Calculated properties

At the r²SCAN+rVV10 level, ordered In₀.₁₂₅Ga₀.₈₇₅Sb (F-43m) shows an E(VB) − E(VB−1) of 0.00 eV.
At the hybrid DFT (HSE06) level, C₁₆H₁₂MnN₂O₄ (P-1) shows a calculated monolayer band gap of 2.63 eV.
According to r²SCAN shifted to the HSE06 gap, MgCuH3 (Ama2) has a RI at 589 nm (along a) of 2.48, a refractive index n_b at 589 nm of 2.41 and an index of refraction along c at a wavelength of 589 nm of 2.26.
According to G0W0 from r²SCAN, Se3 Ta2 (P2₁/m) has a G0W0 band narrowing at the Fermi level (r2SCAN starting point) of -1 %, an occupied bandwidth from G₀W₀ on top of r²SCAN of 7.49 eV and a G_0W_0(r²SCAN) QP spectral weight Z at the Fermi energy of 0.684.
According to DFT (r2SCAN), the (1 1 1) Cd9 Ge1 In14 S32 surface (C2/m) (remark: may be polar) has a surface energy per unit area of 0.52 J m-2.
According to PET-OMat-S (machine-learned potential), C3 Hf1 Ta2 V3 (P3m1) has a lowest Γ-point phonon frequency excluding acoustic modes (imaginary reported as negative) of 44.73 1/cm.
According to DFT (r2SCAN), the (110) surface of UAl2 (Fd-3m) (ending in Al over UAl) has an E_vac − E_F of 4.24 eV.
At the HISS level, La2 Ni3 Ru1 Si4 (P-4m2) shows a bulk modulus B_0 of 137 GPa.
According to r²SCAN with HSE06 band edges, Pd3Sn on SiGe(001) (remark: this method failed its lab check) has an n-SBH of 0.71 eV and a p-SBH of 0.32 eV.
According to DFT (r2SCAN), Bi1 Ge1 O5 Yb1 (Pbca) has an atomic volume of 13.8 A^3/atom. When it is measured, the volume is 13.94 Å³/atom (295 K, diffraction).
At the DFT (r2SCAN) level, Ba2 In1 Pd3 (R-3m) shows an elastic modulus c11 of 90.7 GPa, an elastic modulus c12 of 36.4 GPa, an elastic modulus c13 of 53.2 GPa, an elastic modulus c33 of 115 GPa, an elastic modulus c44 of 8.9 GPa and an elastic modulus c14 of 2.1 GPa.
At the DFT-PBEsol level, NbP2 (C2/m) (+0.5% biaxial strain in the (001) plane) shows a lowest Γ-point phonon frequency excluding acoustic modes (imaginary reported as negative) of 162.8 1/cm.
At the DFT (r2SCAN) level, Ge8 Ni13 Zn1 (P3₁21) shows a ΔH_f of -0.26 eV/atom.
At the DFT (r2SCAN) level, Pt2 Ru1 Sc3 (P-3m1) shows a reflectance at 450 nm of 36 %, a reflectance at 550 nm of 37 %, a reflectance at 633 nm of 52 % and a reflectance at 650 nm of 55 %.
At the DFT (r2SCAN) level, CaIrSn3 (I4mm) shows a lightness (L*) of 78, a CIE a* of -1, a CIELAB b* of 2 and a chroma C* of 2.
According to r²SCAN with HSE06 band edges, Ru vacancy in Ru3Al2Si3 (P-1) (site 2i at 0.37 0.03 0.23, in the growth that favours it most) has an E_form (E_F at midgap) of 1.21 eV.